Crystal & Symmetry & Theory & Result & measured \\
\hline
NaOsO3 & Cmcm & r2SCAN meta-GGA & average volume per atom 11.1 Å3/atom & - \\
Cu$_{2}$Ge$_{5}$Se$_{12}$ & No. 82 & r2SCAN meta-GGA & site magnetic moment (max.) 0.33 μB; saturation magnetization 0.00 T; magnitude of the spin polarisation of the Fermi-level density of states 0.0 %; lowest energy among non-FM spin configurations, referenced to FM -1 meV per magnetic atom & - \\
AgHgAuS$_{2}$ & No. 2 & r2SCAN+rVV10 & ν (strongest Raman line) 275 cm⁻¹; scattering efficiency S of the strongest band at Raman shifts above 50 cm⁻¹ 7287.4 10⁻⁹ per cm and steradian; differential Raman cross-section per unit volume summed over all non-LO lines above 50 cm⁻¹ 13278.5 10⁻⁹ per cm and steradian; area of the strongest Raman peak normalized to the total area above 50 cm⁻¹ (LO phonons omitted) 55 %; frequency of the highest optical mode at q = 0 neglecting LO–TO splitting 349 cm⁻¹ & - \\
chalcopyrite AgGaSe2 & I-42d & MACE-MPA-0 (machine-learned potential) & average volume per atom 25.8 Å3/atom & volume 24.42 Å³/atom (diffraction) \\